Calculated properties

Crystal; Symmetry; Theory; Remark; Result; measured
Ti3NbB3O13; R3; r2SCAN meta-GGA; -; "density 4.01 g/cc; energy above the lowest-energy combination of other phases 101 meV/atom; cohesive energy of the solid 6.67 eV atom⁻¹"; -
Y3Te2Se; C2/m; r²SCAN+rVV10; -; "density 6.10 g/cc; energy above the lowest-energy combination of other phases 44 meV/atom; cohesive energy of the solid 5.15 eV atom⁻¹; total DOS at the Fermi energy 0.38 per eV per atom"; -
α-AgGaO2; R-3m; r²SCAN+rVV10; -; "density 7.35 g/cc; energy above the lowest-energy combination of other phases -67 meV/atom; cohesive energy of the solid 4.44 eV atom⁻¹"; -
monoclinic RbCu3S2; C2/m; HSE06 hybrid DFT; -; "density 4.903 g/cc; mean nearest-neighbour (NN) spacing 2.457 Å; a-axis length 14.85 Å; lattice constant b 3.958 Å; lattice constant c 8.481 Å; conventional-cell β 112.4 degrees"; a = 14.813, b = 3.941, c = 8.364 Å (single crystal, 294 K, single-crystal diffraction, on the paper's own axes)
amorphous Si57Ta33Al10 oxynitride with 17% N; -; a learned potential; -; "density 4.133 g/cc; atomic density (N) 67.384 atoms/nm³; average cation coordination number 4.355"; -
tetragonal ordered AgIn0.5Ga0.5; P4/mmm; r2SCAN meta-GGA; -; "density 8.838 g/cc; mean nearest-neighbour (NN) spacing 2.892 Å; a-axis length 2.997 Å; lattice constant c 8.371 Å; average nearest-neighbor distance at the 12-coordinate Ag site 2.987 Å"; -
monoclinic AlRuO4; P2/c; r2SCAN meta-GGA; -; "density 5.52 g/cc; energy above the lowest-energy combination of other phases 33 meV/atom; cohesive energy of the solid 5.50 eV atom⁻¹"; -
rhombohedral BaTiP2; R-3m; r2SCAN meta-GGA; -; "density 4.502 g/cc; mean nearest-neighbour (NN) spacing 2.723 Å; a-axis length 3.857 Å; lattice constant c 21.22 Å; average nearest-neighbor distance at the 6-coordinate Ti site 2.579 Å"; -
TiTa2O7; C2/c; r²SCAN+rVV10; -; "density 7.66 g/cc; cohesive energy of the solid 7.34 eV atom⁻¹"; -
monoclinic InAsO4; C2/m; r²SCAN+rVV10; -; "density 5.32 g/cc; energy above the lowest-energy combination of other phases 92 meV/atom; cohesive energy of the solid 4.43 eV atom⁻¹"; -
a-As34Sb8Te58; -; r²SCAN+rVV10; a learned potential made the glass; density 5.55 g/cc; -
tetragonal Mn3Ni; P4/mmm; r2SCAN meta-GGA; -; "density 6.86 g/cc; energy above the lowest-energy combination of other phases 3 meV/atom; cohesive energy of the solid 3.73 eV atom⁻¹; total DOS at the Fermi energy 0.61 per eV per atom"; -
orthorhombic ScTi4N6; Cmcm; r2SCAN meta-GGA; -; "density 4.80 g/cc; energy above the lowest-energy combination of other phases 4 meV/atom; cohesive energy of the solid 6.51 eV atom⁻¹; total DOS at the Fermi energy 0.15 per eV per atom"; -
monoclinic Hf2PdSi2; C2/m; r2SCAN meta-GGA; -; "density 10.45 g/cc; mean nearest-neighbour (NN) spacing 2.508 Å; a-axis length 10.18 Å; lattice constant b 3.912 Å; lattice constant c 9.418 Å; conventional-cell β 118.3 degrees"; -
amorphous 58.1CaO–27.1Al2O3–7.9SiO2–6.9MgO (mol%); -; r²SCAN+rVV10; a learned potential made the glass; density 2.91 g/cc; -
BaZn2F6; P-31m; r2SCAN meta-GGA; -; "density 4.56 g/cc; energy above the lowest-energy combination of other phases 24 meV/atom; cohesive energy of the solid 4.26 eV atom⁻¹"; -
amorphous 71SnO2·29SiO2; -; r²SCAN+rVV10; a learned potential made the glass; density 5.21 g/cc; -
orthorhombic V4MnNi10; Immm; r2SCAN meta-GGA; -; "density 8.41 g/cc; energy above the lowest-energy combination of other phases 37 meV/atom; cohesive energy of the solid 4.76 eV atom⁻¹; total DOS at the Fermi energy 0.78 per eV per atom"; -
WMo2N6; P-62m; r2SCAN meta-GGA; -; "density 8.95 g/cc; energy above the lowest-energy combination of other phases 62 meV/atom; cohesive energy of the solid 5.72 eV atom⁻¹"; -
Fe64B25Ge11 amorphous alloy; -; r2SCAN meta-GGA; a learned potential made the glass; "density 7.287 g/cc; average atomic coordination 11.675; average bond length d_avg 2.446 Å; formation energy relative to the pure elements 0.011 eV atom⁻¹"; -
orthorhombic LaNbS4; Pnna; r²SCAN+rVV10; -; "density 4.27 g/cc; energy above the lowest-energy combination of other phases 61 meV/atom; cohesive energy of the solid 5.53 eV atom⁻¹"; -
Ba3CaGeN4; P21/c; r2SCAN meta-GGA; -; "density 5.40 g/cc; energy above the lowest-energy combination of other phases 35 meV/atom; cohesive energy of the solid 4.21 eV atom⁻¹"; -
L12 Ni3Pt; -; r2SCAN meta-GGA; -; "density 12.96 g/cc; energy above the lowest-energy combination of other phases -10 meV/atom; cohesive energy of the solid 5.00 eV atom⁻¹; total DOS at the Fermi energy 1.29 per eV per atom"; -
monoclinic CaFeIn3O4; Cm; r2SCAN meta-GGA; -; "density 6.58 g/cc; energy above the lowest-energy combination of other phases 70 meV/atom; cohesive energy of the solid 4.50 eV atom⁻¹; total DOS at the Fermi energy 0.12 per eV per atom"; -
trigonal InAl3N3Sb; P3m1; r2SCAN meta-GGA; -; "density 4.655 g/cc; mean nearest-neighbour (NN) spacing 2.023 Å; a-axis length 3.201 Å; lattice constant c 14.45 Å; average nearest-neighbor distance at the 4-coordinate Sb site 3.083 Å"; -
amorphous Fe70B24P6; -; r2SCAN meta-GGA; a learned potential made the glass; density 7.06 g/cc; -
cubic Ag3TaS4; P-43m; r2SCAN meta-GGA; -; "density 4.67 g/cc; energy above the lowest-energy combination of other phases -19 meV/atom; cohesive energy of the solid 4.10 eV atom⁻¹"; -
Ba4PtTi3O12; R-3m; DFT (PBEsol); -; "density 6.75 g/cc; energy above the lowest-energy combination of other phases 5 meV/atom"; -
rhombohedral Si5O(AsO4)6; R-3; r²SCAN+rVV10; -; "density 3.52 g/cc; energy above the lowest-energy combination of other phases 42 meV/atom; cohesive energy of the solid 5.09 eV atom⁻¹"; -
amorphous As30Si24Te26Se20; -; r²SCAN+rVV10; a learned potential made the glass; density 4.22 g/cc; -
orthorhombic YMgTiN3; Pnma; r2SCAN meta-GGA; -; "density 4.16 g/cc; cohesive energy of the solid 5.60 eV atom⁻¹"; -
orthorhombic LaIn2Sb2; Cmcm; r²SCAN+rVV10; -; density 6.99 g/cc; -